zinc-blende ZnTe: calculated and measured properties

Volume: calculated: PBE+U 29.22 Å³/atom; RPBE+U+SOC 30.28 Å³/atom; LDA+SOC 27.14 Å³/atom; rMS-RPBEl 29.16 Å³/atom; rSCAN 28.36 Å³/atom; LDA+U 26.74 Å³/atom; rVV10 29.87 Å³/atom; OFR2 27.76 Å³/atom; HSE 29.01 Å³/atom; PBEsol+D3(BJ)+SOC 27.01 Å³/atom; GGA-PBEsol 27.92 Å³/atom; PET-OMAD-S (machine-learned potential) 28.01 Å³/atom; r2SCAN+D4 28.22 Å³/atom; MS2 27.86 Å³/atom | expt.: 28.08 Å³/atom (diffraction); 28.22 Å³/atom (diffraction)
Band gap: calculated: r²SCAN 1.79 eV; mBJ 2.46 eV; GW (G0W0 from r2SCAN) 2.55 eV; DFT-LDA 1.29 eV; PBE0 2.77 eV; DD-PBE0 1.83 eV; GW (G0W0 from LDA) 1.94 eV; SOGGA11-X 3.95 eV; revPBE+D3(BJ) 1.48 eV; GGA-PBE 1.09 eV; LC-ωPBE, on the r2SCAN+rVV10 structure 6.73 eV; GGA-PBEsol 1.24 eV; GW (G0W0 from PBEsol) 2.22 eV; HSE 2.24 eV | expt.: 2.39 eV (2 K); 2.2 eV (approximate); 2.26 eV
Bulk modulus: calculated: GGA-PBEsol 50.95 GPa; DFT-LDA 55.54 GPa; vdW-DF2 34.8 GPa; GGA-PBE 43.58 GPa; AFQMC on the volume (with the RPA's size correction) 50 GPa; PBEsol+U 50.66 GPa; HSE 47.2 GPa; revPBE+D3(BJ) 51.28 GPa; PET-OMat-S (machine-learned potential) 40.97 GPa; PET-OMAD-S (machine-learned potential) 49.08 GPa; PBE0 48 GPa; PBEsol+D3(BJ) 56.08 GPa; PBEsol+D3(BJ)-ATM 55.29 GPa; PET-OMAD-S+D3(BJ) (machine-learned potential) 53.79 GPa | expt.: 52.8 GPa (zincblende, low-temperature limit); 51 GPa; 50.9 GPa; 52 GPa (zincblende, powder, high-pressure XRD)
Longitudinal speed of sound: calculated: GGA-PBEsol 3.814 km/s; optB86b-vdW 3.7 km/s; MS2 3.82 km/s; MACE-MPA-0 (machine-learned potential) 3.702 km/s; OFR2 3.76 km/s; bond-order (force field) 3.841 km/s; PBEsol+D3(BJ)+SOC 3.855 km/s; DFT-LDA 3.915 km/s; r2SCAN+D4 3.785 km/s; BLYP 3.54 km/s; PET-OMat-S (machine-learned potential) 3.484 km/s; r²SCAN 3.86 km/s; LAK 3.86 km/s; GGA-PBE 3.683 km/s | expt.: 3.8 km/s (298 K)
C12: calculated: CHGNet 0.3.0 (machine-learned potential) 58.95 GPa; RPBE 28.3 GPa; GGA-PBE 33.78 GPa; DFT-LDA 44.23 GPa; PET-MAD-S 1.6+D3(BJ) (machine-learned potential) 39.66 GPa; BEEF-vdW 30.3 GPa; HSE 36.5 GPa; PBE0 37.2 GPa; HSE06+D3 43.7 GPa; PET-MAD-S 1.6 (machine-learned potential) 36.83 GPa; Stillinger-Weber (force field) 40.18 GPa; GGA-PBEsol 40.43 GPa; r²SCAN 38.86 GPa; SevenNet-0 (machine-learned potential) 36.15 GPa | expt.: 40.7 GPa (300 K); 41 GPa (sphalerite, single crystal); 40.9 GPa (cubic); 40.8 GPa (zincblende, 298 K)
LO phonon: calculated: RPBE 187 cm⁻¹; HSE 204 cm⁻¹; PBE+D3 205 cm⁻¹; B3LYP 195 cm⁻¹; GGA-PBE 194 cm⁻¹; PBE0 206 cm⁻¹; r2SCANh 206 cm⁻¹; r2SCAN+rVV10 207 cm⁻¹; r²SCAN 203 cm⁻¹; revPBE+D3 210 cm⁻¹; revPBE 189 cm⁻¹; GGA-PBEsol 204 cm⁻¹; HSEsol 210 cm⁻¹; DFT-LDA 210 cm⁻¹ | expt.: 25.5 meV, or 206 cm⁻¹ (300 K); 202 cm⁻¹ (sphalerite); 207 cm⁻¹ (cubic, 298 K, Raman scattering)
Highest zone-center phonon (calculated without LO-TO splitting): calculated: SevenNet-0 (machine-learned potential) 155.7 cm⁻¹; DFT-LDA 191.7 cm⁻¹; HSE 174 cm⁻¹; r²SCAN 176.1 cm⁻¹; r2SCAN0 179 cm⁻¹; revPBE+D3(BJ) 190.8 cm⁻¹; GGA-PBEsol 182.1 cm⁻¹; GGA-PBE 168.2 cm⁻¹; PBEsol+U 182 cm⁻¹; BEEF-vdW 162 cm⁻¹; PET-OMAD, harmonic, on a structure that the potential relaxed and DFT didn't 184 cm⁻¹; PBEsol+D3(BJ) 198.5 cm⁻¹; optB88-vdW 170 cm⁻¹; Stillinger-Weber (force field) 279.6 cm⁻¹ | expt.: 177 cm⁻¹ (zinc blende, single crystal, 300 K, off-resonance Raman); 176.8 cm⁻¹ (inelastic neutron scattering at room temperature)
Electron mass: calculated: DFT-LDA 0.085 m_e; r²SCAN 0.114 m_e; GGA-PBE 0.08 m_e; LAK 0.114 m_e; MS2 0.104 m_e; AM05 0.086 m_e; PBE+D3(BJ) 0.084 m_e; GLLB-SC 0.099 m_e; mBJ 0.165 m_e; GGA-PBEsol 0.085 m_e; WC 0.081 m_e; PBEsol+D3 0.069 m_e; HSE 0.114 m_e; MS-B86bl 0.091 m_e | expt.: 0.13 m_e
Entropy at 300 K: calculated: GGA-PBE 84.06 J/(K mol ZnTe); DFT-LDA 80.02 J/(K mol ZnTe); GGA-PBEsol 81.78 J/(K mol ZnTe); PET-OMAD-S (machine-learned potential) 81.62 J/(K mol ZnTe) | expt.: 79 J/(mol K) (standard entropy, zincblende, 298 K); 78.2 J/(mol K) (standard entropy, 298 K)
Poisson's ratio: calculated: PBE0 0.281; DFT-LDA 0.296; SCAN 0.281; PET-MAD-S 1.6 (machine-learned potential) 0.281; r²SCAN 0.282; HSE 0.28; OFR2 0.284; revPBE 0.267; GGA-PBEsol 0.294; Stillinger-Weber (force field) 0.327; MACE-MPA-0 (machine-learned potential) 0.307; GGA-PBE 0.281; SevenNet-0 (machine-learned potential) 0.336; revPBE+D3 0.307 | expt.: 0.3; 0.31